Calculated properties

InSiTe$_{3}$ [P$\bar{3}$1m] by HSE06+D3(BJ) => calculated smallest valence-to-conduction band gap at the same k-point 1.279 eV, median ħω of optical transitions 4.023 eV
Mg2HfO4 [Pbam] by PBEsol => calculated smallest valence-to-conduction band gap at the same k-point 4.189 eV
CuAsN$_{2}$ [I$\bar{4}$2d], lattice fixed to that of CuPN$_{2}$ by HSE06 => calculated smallest valence-to-conduction band gap at the same k-point 2.662 eV
In$_{5}$AlAs$_{4}$Sb$_{2}$ [Pmm2] by PBEsol0 (remark: doubtful: the run may have ended in a false, metastable or unconverged electronic or spin state) => calculated smallest valence-to-conduction band gap at the same k-point 0.585 eV
Sn3Ge2SiN8 [R3m] by optPBE-vdW => calculated smallest valence-to-conduction band gap at the same k-point 0.474 eV
barium strontium hafnium sulfide (BaSrHfS$_{4}$) [P2$_{1}$/m] by PBEsol0 => calculated smallest valence-to-conduction band gap at the same k-point 4.057 eV
Zn2Hg2SeTe3 [P3m1] by HISS => calculated smallest valence-to-conduction band gap at the same k-point 0.666 eV
zinc telluride (ZnTe) [P3m1] by HSE06 => calculated smallest valence-to-conduction band gap at the same k-point 2.177 eV; vs measured: ZnTe (cubic, F-43m): band gap = 2.25 eV (300 K)
potassium sodium sulfide (KNaS) [P6$_{3}$/mmc] by PBEsol => calculated smallest valence-to-conduction band gap at the same k-point 2.268 eV
t-ZrO$_{2}$, +3% strain along [100], no Poisson relaxation by HSE12 => calculated smallest valence-to-conduction band gap at the same k-point 6.098 eV; vs measured: ZrO2 (tetragonal, P42/nmc): smallest direct gap = 5.87 eV (film, nanostructure, 5 nm layers in Al2O3 nanolaminate, Al2O3 absorption subtracted, optical transmission and reflection)
Y$_{2}$CS [P6$_{3}$/mmc] by r2SCAN => calculated smallest valence-to-conduction band gap at the same k-point 0.575 eV
copper indium gallium sulfide (CuInGa$_{4}$S$_{8}$) [P$\bar{4}$2m] by SG4 => calculated smallest valence-to-conduction band gap at the same k-point 1.025 eV
Ga2Al2PAs3 [P3m1], +2% uniaxial strain along [0001], other dimensions held by HSE06 => calculated smallest valence-to-conduction band gap at the same k-point 1.784 eV, hole conductivity effective mass (directional harmonic mean) 0.223 m_0, energy relative to the unstrained structure 4.500 meV per atom, σ$_{uniaxial}$ (tensile > 0) 3.183 GPa
BeCu2GeSe4 [I-42m] by HSE06 => calculated smallest valence-to-conduction band gap at the same k-point 0.801 eV
GeSi$_{2}$ [P$\bar{3}$m1], (0001)-plane biaxial strain: +1.5% by WC => calculated smallest valence-to-conduction band gap at the same k-point 0.754 eV
barium gold arsenide (Ba$_{2}$AuAs) [Fm$\bar{3}$m] by HSE06 => calculated smallest valence-to-conduction band gap at the same k-point 1.256 eV
sodium gold fluoride (NaAuF$_{4}$) [I4/mcm] by optB88-vdW => calculated smallest valence-to-conduction band gap at the same k-point 2.291 eV
CaCd$_{2}$AsSb [P3m1], lattice fixed to that of CaMg$_{2}$AsSb by r2SCAN => calculated smallest valence-to-conduction band gap at the same k-point 0.252 eV
1T-HfSe$_{2}$ [P$\bar{3}$m1], shear strain of +1.2% between the [1$\bar{1}$00] and [11$\bar{2}$0] directions by HSE06+D3(BJ) => calculated smallest valence-to-conduction band gap at the same k-point 2.148 eV; vs measured: unstrained HfSe2 (1T, P-3m1): smallest direct gap = 2.02 eV (reflectivity)
K2CdSiO4 [I-4] by DD-r2SCANH => calculated smallest valence-to-conduction band gap at the same k-point 6.817 eV
HRhS$_{2}$ [Pmn2$_{1}$], (010)-plane biaxial strain: +0.8% by HSE06+D3 => calculated smallest valence-to-conduction band gap at the same k-point 1.670 eV, energy relative to the unstrained structure 1.167 meV per atom, average of the two in-plane principal stresses (tension taken as positive) 1.540 GPa
ordered AlP$_{0.6}$Sb$_{0.4}$ [R3m] by LDA => calculated smallest valence-to-conduction band gap at the same k-point 0.543 eV
Sb4Ta2O11 [P-1] by HSE06 => calculated smallest valence-to-conduction band gap at the same k-point 3.772 eV
TlH$_{2}$N [P2$_{1}$/m], (001)-plane biaxial strain: +0.5% by vdW-DF2 => calculated smallest valence-to-conduction band gap at the same k-point 1.117 eV